Computed values

1. Ni₂As (space group P4/nmm): N12-SX electronic DOS in a window of about ±0.2 eV centered on the Fermi energy 0.489 states/eV per atom
2. ordered InP₀.₂₅As₀.₇₅(11-20) surface (space group R-3m), 4.0 Å thick: DFT-PBEsol electronic DOS in a window of about ±0.2 eV centered on the Fermi energy 0.386 states/eV per atom
3. Pb₂CdNSb (space group P4/mmm): vdW-DF-C09 electronic DOS in a window of about ±0.2 eV centered on the Fermi energy 0.311 states/eV per atom
4. LaSnSe (space group I4/mmm): DFT (LDA) electronic DOS in a window of about ±0.2 eV centered on the Fermi energy 0.487 states/eV per atom
5. PdAu₂Zn₂(0001) surface (space group R-3m), 9.5 Å thick: DFT-PBEsol (remark: doubtful) electronic DOS in a window of about ±0.2 eV centered on the Fermi energy 0.235 states/eV per atom
6. VWZr2C4 (space group R-3m): DFT (r2SCAN) electronic DOS in a window of about ±0.2 eV centered on the Fermi energy 0.373 states/eV per atom
7. VMo (space group Imma): rev-vdW-DF2 electronic DOS in a window of about ±0.2 eV centered on the Fermi energy 0.731 states/eV per atom, avg. Fermi velocity v_F 5.021 10⁵ m/s
8. BaFe₂PAs (space group I4mm), uniaxially strained by +1.5% along [100]: WC electronic DOS in a window of about ±0.2 eV centered on the Fermi energy 0.575 states/eV per atom
9. simple cubic Si, under biaxial strain of +1.5% in the (001) plane: DFT (LDA) electronic DOS in a window of about ±0.2 eV centered on the Fermi energy 0.438 states/eV per atom, avg. Fermi velocity v_F 13.04 10⁵ m/s
10. RhCo₂Ni (space group Pmm2), under biaxial strain of +0.75% in the (001) plane: DFT-PBEsol electronic DOS in a window of about ±0.2 eV centered on the Fermi energy 1.023 states/eV per atom, avg. Fermi velocity v_F 2.826 10⁵ m/s, spin polarization near the Fermi level -37.03 %, maximum local spin moment 1.775 μB, orbital magnetic moment of the most magnetic element 0.074 μB, strain energy E_s 1.537 meV per atom
11. Mg₂CuSn (space group P4/mmm), fixed Mg₂AuSn cell: vdW-DF3-opt2 electronic DOS in a window of about ±0.2 eV centered on the Fermi energy 0.363 states/eV per atom
12. SrFe₂NAs (space group Cmcm): hybrid DFT (HSE06) electronic DOS in a window of about ±0.2 eV centered on the Fermi energy 0.421 states/eV per atom
13. Zr3Ti3Zn2Si (space group P-62m): DFT (r2SCAN) electronic DOS in a window of about ±0.2 eV centered on the Fermi energy 1.278 states/eV per atom
14. CuYGe (space group P6₃mc), fixed CuYSn cell: AM05 electronic DOS in a window of about ±0.2 eV centered on the Fermi energy 0.170 states/eV per atom
15. AuAgCu (space group Imm2): r2SCAN+D3(BJ)-ATM electronic DOS in a window of about ±0.2 eV centered on the Fermi energy 0.255 states/eV per atom, avg. Fermi velocity v_F 11.62 10⁵ m/s, polarization-averaged intraband plasma energy 8.329 eV, ρ_0λ averaged over transport directions 8.795 10⁻¹⁶ Ω m²
16. WIr(110) surface (space group P4/mmm), 9.7 Å thick: DFT (r2SCAN) electronic DOS in a window of about ±0.2 eV centered on the Fermi energy 0.764 states/eV per atom
17. LaZr₂Ga₂(100) surface (space group I4/mmm), 4.3 Å thick: r2SCAN+SOC electronic DOS in a window of about ±0.2 eV centered on the Fermi energy 1.615 states/eV per atom
18. V₃Cr₃Ge₂ (space group Pmm2), +4.5% shear, axes [010] and [001]: LAK electronic DOS in a window of about ±0.2 eV centered on the Fermi energy 0.453 states/eV per atom
19. mitrofanovite Pt₃Te₄, at 1 GPa: LAK electronic DOS in a window of about ±0.2 eV centered on the Fermi energy 0.297 states/eV per atom
20. CoPt3 (space group P4/nmm): DFT (r2SCAN) electronic DOS in a window of about ±0.2 eV centered on the Fermi energy 1.176 states/eV per atom, spin polarization near the Fermi level -35.34 %, maximum local spin moment 2.137 μB; vs expt.: CoPt3 (Pm-3m): ordered moment = 1.64 μB (for Co, polarized neutron diffraction)
21. InGa2N2As (space group P3m1), at 10 GPa: hybrid DFT (HSE06) electronic DOS in a window of about ±0.2 eV centered on the Fermi energy 0.065 states/eV per atom
22. ordered AlTe₀.₅S₀.₅ (space group P4/mmm): DFT-PBEsol electronic DOS in a window of about ±0.2 eV centered on the Fermi energy 0.347 states/eV per atom, avg. Fermi velocity v_F 8.273 10⁵ m/s
23. Sc₃SnO(100) surface (space group P4/mbm), 9.2 Å thick: r2SCAN+rVV10 electronic DOS in a window of about ±0.2 eV centered on the Fermi energy 1.086 states/eV per atom
24. Ni₂AgCuAl₆ (space group P3m1), +3% shear, axes [0001] and [11-20]: DFT-PBEsol electronic DOS in a window of about ±0.2 eV centered on the Fermi energy 0.209 states/eV per atom, strain energy E_s 3.033 meV per atom, shearing stress (τ) 2.261 GPa